According to r2SCAN, from the optical spectrum, Lu3AsSeS in Imm2 (wavelength: 633, thickness: 10) has a plasma energy of the free electrons of 5.37 eV.
At the r2SCAN, from the optical spectrum level, Ti2TlC in P6_3/mmc shows a plasma energy of the free electrons of 3.58 eV.
At the r2SCAN, from the optical spectrum level, Ta3VO8 in Cm shows a plasma energy of the free electrons of 2.02 eV.
At the r2SCAN+D4, from the optical spectrum level, 1T-TiSe2 shows a plasma energy of the free electrons of 1.56 eV. When it is measured, the plasma energy is 0.992 eV (single crystal, in the basal plane, 300 K, Drude-Lorentz fit to infrared reflectance).
At the r2SCAN, from the optical spectrum level, Mg5Hg2Ga in I4/mcm shows a plasma energy of the free electrons of 5.74 eV.
According to r2SCAN+rVV10, from the optical spectrum, Zr4AlC3 in P6_3/mmc has a plasma energy of the free electrons of 3.10 eV.
According to r2SCAN, from the optical spectrum, TiTa2Mo in F-43m has a plasma energy of the free electrons of 7.64 eV.